Crystal; Symmetry; Case; Theory; Remark; Result; experiment
FeSeO4; Pmn2_1, #31; -; HSE06; "not the ground state; doubtful"; calculated widest gap near the Fermi level 2.538 eV; -
In2SeS2; I4_1md, #109; -; r2SCAN+rVV10; -; "rms displacement along one axis at 0 K (In) 0.046 Å; rms displacement along one axis at 0 K (Se) 0.059 Å; rms displacement along one axis at 0 K (S) 0.056 Å"; -
ErNi2B2; C2/c, #15; -; r²SCAN; -; "elastic constant (C44) 86.3 GPa; elastic constant (C55) 90.9 GPa; elastic constant (C66) 72.1 GPa; elastic constant (C15) 5.1 GPa; elastic constant (C25) -19.5 GPa; elastic constant (C35) 2.6 GPa"; -
Sr6ScGa(BO3)6; R-3, #148; -; r²SCAN; -; "strongest Raman line 335 cm-1; strongest Raman line percent of area 18; strongest Raman line efficiency 21 ×10⁻⁹ per cm per sr; total Raman efficiency 110 ×10⁻⁹ per cm per sr; mean electronic permittivity 3.12"; -
MgGaAlSeS2Te; P1, #1; +1.6% (001) biaxial strain, out-of-plane dimension fixed; PBEsol; -; "lowest optical phonon at the zone centre (negative if imaginary) 70.71 cm⁻¹; mean electronic relative permittivity 6.126; long-wavelength refractive index (mean over directions) 2.475"; -
MgxZn1−xO (x = 0.1875)/ZnO heterojunction, coherently strained to (0001)-oriented Cd0.0625Zn0.9375O; -; -; HSE06 with spin–orbit coupling; -; "electron barrier from the first layer into the second -0.265 eV; calculated first layer's gap 2.865 eV; calculated second layer's gap 2.476 eV"; -
BaSr5Te6; C2/m, #12; at T = 600 K; r2SCAN+rVV10; -; "lattice thermal conductivity within one 100 nm grain (a) 2.5 W/(m K); lattice thermal conductivity within one 100 nm grain (b) 2.4 W/(m K); lattice thermal conductivity within one 100 nm grain (c) 2.6 W/(m K)"; -
Ca2Ga4SnGe; Cmmm; -; PBEsol; -; formation energy -0.34 eV/atom; -
ZrCu2Zn; Fm-3m, #225; -; r²SCAN; -; "shear modulus 50 GPa; Young's modulus 133 GPa"; -
wurtzite AlN; -; S–N defect pair (S_N–N_i); PBE0; the host may rearrange around S_N–N_i(+2); transition level above valence band (+2/+1) 1.75 eV; -
In2AlP3; Imm2, #44; -; HSE06@PBE; -; calculated smallest direct gap 2.080 eV; -
HoSbO4; P-1, #2; -; r2SCAN+rVV10; -; "shear modulus 72 GPa; Young's modulus 189 GPa"; -
Ag2InNiF8; P2/m, #10; -; LDA; -; "density of states within about 0.4 eV of the Fermi level 0.548 states/eV per atom; spin polarisation near the Fermi level -11.53 %; largest spin moment on one atom 1.137 μB"; -
chalcopyrite CuAlS2; I-42d; +2% uniaxial strain along [001]; PBEsol; without LO-TO splitting; highest zone-center phonon frequency 437 cm-1; unstrained CuAlS2 (I-42d): highest zone-centre phonon 446 cm⁻¹ (single crystal, 300 K, Raman scattering)
Ca4PoSe3; R-3m, #166; -; r²SCAN; -; "shear modulus 32 GPa; Young's modulus 78 GPa"; -
Ti4MoCo; P3m1, #156; -; r²SCAN; -; "largest atomic moment 1.17 μB; magnetisation 0.26 T; size of the spin polarisation at Fermi level 35 %"; -
Zr2PdBe2; P4/mbm, #127; -; r²SCAN; -; "electrons per atom (filled shells, Zr 4d) 2.9; band centre from the Fermi level (filled shells, Zr 4d) -1.73 eV; electrons per atom (filled shells, Pd 4d) 9.1; band centre from the Fermi level (filled shells, Pd 4d) -3.57 eV"; -
AcIrF7; P21; -; r²SCAN; -; net magnetic moment 0.11 μB/atom; -
La3WO6Cl3; P63/m; -; r²SCAN; -; "shear modulus 52.5 GPa; Young's modulus 134 GPa; Poisson ratio 0.27; density 6.33 g/cm³; hydrostatic bulk modulus 98.1 GPa; universal anisotropy index 0.13"; -
GaSb1−xPx (x = 0.378); F-43m, #216; randomly substituted solid solution; HSE06; -; "gaps to the conduction edge at other points (L) 1.29 eV; gaps to the conduction edge at other points (near k = (0.35, 0.35, 0.35)) 1.46 eV; gaps to the conduction edge at other points (near k = (0.85, 0, 0)) 1.47 eV"; -
Ta14NbW; Cmmm, #65; -; r²SCAN; -; "interband ε2 (0.5 eV) 77; interband ε2 (0.75 eV) 21; interband ε2 (1 eV) 11; interband ε2 (1.25 eV) 8.5; interband ε2 (1.5 eV) 7.7; interband ε2 (2 eV) 7.9"; -
SrSc4Pt5; P4/mmm, #123; -; r2SCAN+rVV10; -; "shear modulus 46 GPa; Young's modulus 123 GPa"; -
ScMnPt6; P4/mmm, #123; -; r²SCAN; -; "interband ε2 (0.5 eV) 45; interband ε2 (0.75 eV) 41; interband ε2 (1 eV) 34; interband ε2 (1.25 eV) 30; interband ε2 (1.5 eV) 25; interband ε2 (2 eV) 27"; -
cubic Y2O3; Ia-3, #206; N–N defect pair (N_O–N_O); r²SCAN; -; "metastable transition level above valence band (+1/0) 2.69 eV; metastable transition level above valence band (0/-1) 2.33 eV; metastable transition level above valence band (-1/-2) 2.28 eV"; -
CoV; Pm-3m; -; LDA; -; net magnetic moment 0.81 μB/atom; -
ZrCoPdAl; F-43m, #216; -; r²SCAN; -; "reflectance (450 nm) 44 %; reflectance (550 nm) 50 %; reflectance (633 nm) 46 %; reflectance (650 nm) 45 %"; -
ZrCuAu; P-6m2, #187; -; r²SCAN; -; "elastic constant (C11) 238 GPa; elastic constant (C12) 142 GPa; elastic constant (C13) 101 GPa; elastic constant (C33) 160 GPa; elastic constant (C44) 44.4 GPa"; -
BaSc2S3; P-3m1, #164; -; r²SCAN; -; "field gradient Vzz (Ba) -15.6 ×10²¹ V/m²; field gradient's asymmetry (Ba) 0.00; quadrupole coupling size (Ba) 88.8 MHz; highest NQR line (Ba) 44.4 MHz; field gradient Vzz (Sc) 0.26 ×10²¹ V/m²; field gradient's asymmetry (Sc) 0.00"; -
MgIn2Se2S2; R-3m, #166; p-type carriers; HSE06 with spin–orbit coupling; -; "Seebeck coefficient at 900 K (doping 1e+18 per cm³) 804 μV/K; Seebeck coefficient at 900 K (doping 1e+19 per cm³) 605 μV/K; Seebeck coefficient at 900 K (doping 1e+20 per cm³) 407 μV/K; Seebeck coefficient at 900 K (doping 1e+21 per cm³) 211 μV/K"; -
KTP-type KGeO(PO4); -; substitutional C impurity at the O site (C_O), 4a site at (0.11, 0.81, 0.53); r2SCAN with HSE06 band edges; -; emission width at 300 K (electron capture at charge +2) 1.01 eV; -
Sr4SnO5; I4/mmm; -; r²SCAN; -; net magnetic moment 0.00 μB/atom; -
VMoPt2; P4/mmm, #123; -; r²SCAN; -; volume 14.7 Å³/atom; -